DFT results

- type-VIII clathrate tin: r²SCAN+rVV10 volume 38.2 Å3/atom [experimental value: Sn (I41/amd): volume 27.05 Å³/atom (diffraction)]
- Hf3Cu5 intermetallic in P4/mmm: r²SCAN intraband plasma frequency 2.45 eV, rms Fermi velocity ⟨v_F²⟩^(1/2) 3.00 ×10⁵ m/s, ρ0 × λ 27.7 ×10⁻¹⁶ Ω m², ħω_p,min 1.64 eV, ωp,max 2.77 eV, ρλ product along the best axis 22.8 ×10⁻¹⁶ Ω m²